DFT results

Compound	Space group	Case	Method	Remark	Result	expt.
hexagonal Hf3Zr3AlSb2	P-62m, no. 189	-	DFT (r2SCAN)	-	B_0 118 GPa	-
PrOI	P4/nmm	-	r2SCAN and r2SCAN+rVV10	-	low-frequency dielectric constant 11	-
monoclinic TlScP2Se7	C2, no. 5	-	r2SCAN+rVV10	-	average volume per atom 28 Å3/atom	-
hexagonal PbI2(0001) [4H polytype] on an orthorhombic MgB7(001) substrate	-	-	r2SCAN+rVV10 with HSE06 band edges	-	VBM of PbI2 relative to MgB7 -1.12 eV; CBM of PbI2 relative to MgB7 -1.08 eV	-
orthorhombic NaAg2Cl4	Imma, no. 74	-	r2SCAN+rVV10	-	mean net atomic charge of Na from Bader analysis 0.87 e; mean net atomic charge of Ag from Bader analysis 0.74 e; mean net atomic charge of Cl from Bader analysis -0.59 e	-
hexagonal YbCuAl	P-62m, no. 189	-	DFT (r2SCAN)	-	ε_1 at 633 nm -6.7; imaginary part of the dielectric constant at a wavelength of 633 nm 16	-
tetragonal MgHgZn2S4	I-42m, no. 121	at T = 300 K	DFT (r2SCAN)	-	phonon thermal conductivity along the a axis 4.0 W m-1 K-1; lattice thermal conductivity along [010] 4.0 W m-1 K-1; c-axis lattice thermal conductivity 3.2 W m-1 K-1	-
trigonal Rb2(O2)Br2	P-3m1, no. 164	-	r2SCAN+rVV10	-	μ_O 0.57 μB	-
monoclinic Ba5Si8O21	C2/c, no. 15	temperature: 300	PET-MAD, anharmonic (SCPH), on a structure that the potential relaxed and DFT didn't	-	lowest static phonon frequency in the supercell at 300 K (SCPH, machine-learned potential) -30 cm^-1; static SCPH frequency of the lowest zone-center optical mode (when polar) at 300 K using an MLIP -30 cm^-1; anharmonicity score σ^A with quantum zero-point fluctuations at 300 K from SCPH using an MLIP 0.22; degree of anharmonicity σ at 300 K from SCPH with a machine-learning interatomic potential, neglecting zero-point vibrations 0.21	-
hexagonal CuCo5Ge3	P63/mcm, no. 193	-	DFT (PBEsol)	-	net magnetic moment μ 0.2 μ_B/atom	-
orthorhombic strontium tin oxide	Imma, no. 74	-	DFT (r2SCAN)	-	convex hull distance ΔE_hull 0.0 meV per atom; atomization energy per atom 5.19 eV/atom; density 6.37 g/cc; ΔE_f with SOC -2.473 eV/atom	SrSnO3 (orthorhombic, Pnma): density = 6.56 g/cm³ (powder, X-ray density)
Y3ScC2	R-3m	-	LDA (VWN)	doubtful: it includes the strain energy of another functional's geometry	excess enthalpy over a mechanical mixture of R-3m Y2C and R-3m Sc2C 16.60 meV per atom	-
hexagonal CsRbAuH3	P63/mmc, no. 194	-	r2SCAN shifted to the HSE06 gap	-	direct absorption onset at α = 1 μm⁻¹ 3.43 eV; calculated offset of the absorption onset above the band gap 0.45 eV; direct absorption onset at α = 10 μm⁻¹ 3.51 eV; direct optical absorption coefficient α at λ = 589 nm 0.00 per μm; ideal solar cell efficiency for a 0.5 μm thick absorber with direct absorption only 1.4 %	-
rhombohedral KIn(CO3)2	R-3, no. 148	at T = 300 K	DFT (r2SCAN)	-	median phonon group velocity (heat-carrying modes, κ_max direction) 2.3 km/s; median heat-carrier lifetime in the most thermally conductive direction 5.4 ps	-
YRh3Si7	R-3c	-	DFT (r2SCAN)	-	interband contribution to ε_2 at 3 eV 23; interband contribution to ε_2 at 5 eV 16	-
C2H8N4O6Zn	P-1	-	hybrid DFT (HSE06)	-	calculated minimum vertical gap between the valence and conduction bands 5.90 eV; calculated E_g^SOC 5.86 eV	-
cubic barium zirconium oxide	-	-	r2SCAN+rVV10	-	calculated minimum vertical gap between the valence and conduction bands 3.96 eV	smallest direct gap = 4.86 eV (cubic perovskite, UV-visible transmittance)
Na6OSI2	Fm-3m	-	hybrid DFT (HSE06)	-	calculated minimum vertical gap between the valence and conduction bands 3.46 eV; calculated E_g^SOC 3.38 eV; calculated smallest direct gap including spin–orbit coupling (SOC) 3.38 eV	-
orthorhombic CaMgIr	Pnma, no. 62	-	DFT (r2SCAN)	-	interband contribution to ε_2 at 3 eV 11; interband contribution to ε_2 at 5 eV 4.7	-
rhombohedral K3Nd3PaS8	R-3m, no. 166	-	r2SCAN+rVV10 shifted to the HSE06 gap	4f levels left out	calculated offset of the absorption onset above the band gap 0.22 eV; direct absorption onset at α = 10 μm⁻¹ 4.49 eV; direct optical absorption coefficient α at λ = 589 nm 2.1 per μm; ideal solar cell efficiency for a 0.5 μm thick absorber with direct absorption only 18.7 %	-
InAsS4	I-4	Cr on In's site	r2SCAN+rVV10 with HSE06 band edges	further charges may be stable	unpaired electron count at charge +2 1; unpaired electron count at charge +1 2; unpaired electron count at charge 0 3; unpaired electron count at charge -1 4; unpaired electron count at charge -3 0.00	-
tetragonal Cu2GaBS4	I-4, no. 82	-	r2SCAN+rVV10	-	formation energy -0.6 eV/atom	-
monoclinic LiPH2Se2	C2/m, no. 12	-	diffusion Monte Carlo on cohesion (with LDA's fixed nodes, against r2SCAN)	-	DMC correction to the cohesive energy 0.02 eV/atom	-
triclinic ZnGa2SeS3	P1, no. 1	-	DFT (r2SCAN)	-	Zn 3d orbital occupancy per atom 10; Zn 3d-band center vs. VBM (occupied states) -6.17 eV; Ga 4s orbital occupancy per atom 1.0; Ga 4s-band center vs. VBM (occupied states) -7.41 eV; Ga 4p orbital occupancy per atom 1.7; Se 4p orbital occupancy per atom 4.6	-
orthorhombic CsAgCl2	Cmcm, no. 63	electron transport	HSE06 + SOC	-	maximum PF/τ at 300 K 2.6 ×10¹⁰ W/(m K² s); maximum PF/τ at 600 K 7.0 ×10¹⁰ W/(m K² s); maximum PF/τ at 900 K 12 ×10¹⁰ W/(m K² s)	-
Cmce Ba2PdF6(100) on Immm RbO(001)	-	-	r2SCAN+rVV10	-	W_sep 0.45 J/m2; shortest nearest-neighbour distance across the interface 2.77 angstrom; interfacial dipole 3.64 eV	-
K2CuI	Cmcm	-	DFT (r2SCAN)	-	wavenumber of the lowest-lying optical phonon at the Brillouin zone centre (negative if imaginary) 19.31 cm^-1	-
TlAuI3	C2/m	-	r2SCAN+rVV10	-	electron DOS mass m_de 1.5 m_e; 300 K effective density of conduction-band states N_C 4.6e+19 cm⁻³; energy of the next conduction band above the lowest one 2.43 eV; m_h 0.67 m_e; m_dh* 1.6 m_e; effective valence band density of states (300 K) 5e+19 cm⁻³	-
monoclinic CoPtGe2	P21/m, no. 11	-	DFT (r2SCAN)	-	ρ × λ (worst axis) 59.4 ×10⁻¹⁶ Ω m²	-
MnGe4Se5	I4	-	DFT (r2SCAN)	-	valence-band hole effective mass within the ab plane 0.24 m_e; hole effective mass along [001] 0.87 m_e	-
triclinic FeSiF6	P-1, no. 2	-	hybrid DFT (HSE06)	-	calculated minimum vertical gap between the valence and conduction bands 4.35 eV	-
cubic MnRuPtAl	F-43m, no. 216	-	DFT (r2SCAN)	-	net magnetic moment μ 0.0 μ_B/atom	-